Computed values

formula & space group & system & functional & remark & result & experiment \\
\hline
CuRhMg$_{4}$ & P6$_{2}$22 & - & revTPSS & - & net magnetic moment 0.00 μB/atom & - \\
RbFe2S3 & Cmcm & - & r²SCAN & - & distance to the next valence band of its spin 0.00 eV & - \\
In$_{2}$Ge$_{2}$S$_{3}$ & Cm & - & r2SCAN+rVV10 & - & density 4.45 g/cm³; cohesive energy 3.44 eV/atom & - \\
LaCuMgFeO6 & Pc & - & r2SCAN+U shifted to the HSE06 gap & - & refractive index at 589 nm (perpendicular to the ab plane) 2.50; refractive index at 589 nm (along b) 3.87; refractive index at 589 nm (along a) 3.75 & - \\
Hg$_{3}$Se$_{2}$Te & C222 & - & GGA-PBEsol & - & bulk modulus 48 GPa & - \\
NiPtIrO6 & P-31c & - & r2SCAN+U & - & rms displacement along one axis at 298 K (Ni) 0.070 Å; rms displacement along one axis at 298 K (Pt) 0.054 Å; rms displacement along one axis at 298 K (Ir) 0.055 Å; rms displacement along one axis at 298 K (O) 0.073 Å & - \\
Al$_{2}$YInN$_{4}$ & P3m1 & under biaxial strain of -3% in the (0001) plane & GGA-PBEsol & - & lowest optical phonon at the zone centre (negative if imaginary) 28.90 cm⁻¹ & - \\
In$_{2}$SbAlAs$_{4}$ & R3m & - & PET-OMAD-S (machine-learned potential) & - & shear modulus (Hill average) 11.93 GPa; Young's modulus (Hill average) 33.08 GPa; elastic constant C11 71.25 GPa; elastic constant C12 55.91 GPa; elastic constant C13 33.33 GPa; elastic constant C33 60.81 GPa & - \\
ZnNa$_{2}$F$_{5}$ & Immm & - & r²SCAN & - & net magnetic moment 0.12 μB/atom & - \\
AgInO$_{5}$S & C2/c & - & HSE06 & - & calculated band gap 3.42 eV & - \\
LiH$_{2}$SeI & Pmma & substitutional Cl on the Se site ($\mathrm{Cl_{Se}}$), on 1 of 8 sublattice sites & MACE-MPA-0+D3(BJ) (machine-learned potential) & - & substitution energy 0.60 eV & - \\
AlBaH$_{4}$I & C2/m & - & r²SCAN & - & mean Bader charge (Ba) 1.53 e; mean Bader charge (Al) 2.30 e; mean Bader charge (H) -0.77 e; mean Bader charge (I) -0.74 e & - \\
fcc palladium(110) on cubic hafnium dodecaboride (110) & - & - & r2SCAN+rVV10 & - & work of separation 4.39 J/m²; shortest distance across 2.03 Å; contact potential -0.105 eV & - \\
InRh$_{7}$ & Fm$\bar{3}$m & neutral vacancy on the Rh sublattice ($\mathrm{V_{Rh}}$) (next to 2 In and 10 Rh), 32-site supercell, μ_In at the In-rich limit & r2SCAN+rVV10 & - & formation energy 1.70 eV & - \\
C$_{14}$H$_{15}$N$_{3}$ & Cc & - & r2SCAN+rVV10 & - & hole mass (along b) 12 m_e; hole mass (at 2° from [10−1]) 15 m_e; hole mass (at 8° from [101]) 26 m_e & - \\
K5Co2O4 & P-1 & - & r²SCAN & - & energy above hull 3 meV/atom; cohesive energy 3.56 eV/atom; density 2.82 g/cm³ & - \\
HBr phase III & Cmc21 & - & rVV10 & - & lowest optical phonon at the zone centre (negative if imaginary) 45.17 cm⁻¹ & - \\
Al$_{4}$NiSc & Cmcm & - & r²SCAN & - & electrons per atom (filled shells, Sc 3d) 1.9; band centre from the Fermi level (filled shells, Sc 3d) -2.05 eV; electrons per atom (filled shells, Ni 3d) 8.9; band centre from the Fermi level (filled shells, Ni 3d) -2.68 eV; electrons per atom (filled shells, Al 3p) 2.3; band centre from the Fermi level (filled shells, Al 3p) -3.73 eV & - \\
Ga$_{2}$Pt$_{7}$Ca$_{3}$ & R$\bar{3}$m & - & r²SCAN & - & bulk modulus 143 GPa & - \\
Ag$_{2}$Y & I4/mmm & - & rVV10 & - & formation energy -0.35 eV/atom & formation enthalpy = -79.8 kJ/mol (high-temperature direct synthesis calorimetry) \\
zincospiroffite (Zn$_{2}$Te$_{3}$O$_{8}$) & - & substitutional Sb on the Te site ($\mathrm{Sb_{Te}}$), 8f site at (0.14, 0.2, 0.05) & r2SCAN with HSE06 band edges & - & transition level above valence band (+1/0) 1.50 eV; transition level below conduction band (+1/0) 3.26 eV; transition level above valence band (0/-1) 1.58 eV; transition level below conduction band (0/-1) 3.17 eV & - \\
Al$_{4}$RuMn$_{3}$Mg$_{4}$ & Immm & - & r²SCAN & - & density of states within about 0.4 eV of the Fermi level 0.484 states/eV per atom; spin polarisation near the Fermi level -33.41 %; largest spin moment on one atom 3.546 μB & - \\
cesium hexafluoroaurate (CsAuF$_{6}$) & R$\bar{3}$ & - & r²SCAN & - & volume 17.8 Å³/atom & - \\
C$_{10}$H$_{10}$Cl$_{2}$N$_{6}$O$_{2}$Zn & P2$_{1}$/m & - & r2SCAN+rVV10 & - & mean electron effective mass 3.00 m_e & - \\
Cu$_{3}$Ni & Pmmm & - & r²SCAN & - & field gradient Vzz (Ni) -0.32 ×10²¹ V/m²; field gradient's asymmetry (Ni) 0.25; quadrupole coupling size (Ni) 1.26 MHz; highest NQR line (Ni) 0.638 MHz & - \\
GaAl2N3 & P-3m1 & +2.4% shear strain between [0001] and [1-100] & PET-OMAD-S (machine-learned potential) & - & energy relative to the unstrained cell 2.279 meV/atom; shear stress 3.549 GPa & - \\
CsCl-type PdLi & - & - & r²SCAN & - & elastic constant (C11) 107 GPa; elastic constant (C12) 69.4 GPa; elastic constant (C44) 44.2 GPa & - \\
YB2 on AlP(001) & - & - & r2SCAN with HSE06 band edges & this method failed its lab check & electron barrier 0.71 eV; hole barrier 1.55 eV & - \\
CuPd$_{4}$La & Cmmm & - & r²SCAN & - & elastic constant (C11) 192 GPa; elastic constant (C12) 112 GPa; elastic constant (C13) 95.0 GPa; elastic constant (C22) 196 GPa; elastic constant (C23) 89.4 GPa; elastic constant (C33) 229 GPa & - \\
epsilon-vanadyl phosphate & Cc & - & r²SCAN & - & elastic constant (C46) -8.1 GPa & - \\
BiSnLa$_{4}$Se$_{2}$ & P2/m & 119Sn Mössbauer spectrum & r2SCAN+rVV10 & - & isomer shift against CaSnO3 or SnO2 (Sn) 1.98 mm/s; quadrupole splitting (Sn) -0.09 mm/s; field gradient Vzz (Sn) 1.14 ×10²¹ V/m²; field gradient's asymmetry (Sn) 0.05 & - \\
Rh$_{4}$ZrMg$_{2}$Ge & P4/mmm & - & HSE06 & without LO-TO splitting & highest zone-center phonon frequency 356 cm-1 & - \\